With GW (G₀W₀@r2SCAN), we obtain for NaScTe2 (R-3m) (start: r²SCAN) a calculated energy gap of 2.0 eV. When it is measured, the band gap is 1.2 eV (powder, optical absorption).

With r2SCAN, we obtain for Ga₂SrO₄ (P2₁/c, #14) a formation enthalpy of -2.5 eV per atom.